Measured properties

Experiments find that CeIr5 (P6/mmm, 6 atoms per cell, diffraction) has a conventional cell volume of 104.6 Å³.
Experiments find that H6C6S4O (Cc, 68 atoms per cell, 293 K, diffraction) has a conventional cell volume of 911 Å³.
Experiment gives C4H8P3O2N3Cl4 (Cc, Z = 4, 120 K, diffraction) a conventional cell volume of 1313 Å³.
Experiment gives Ag2O (Pn-3m, Z = 2, diffraction) a conventional cell volume of 105 Å³.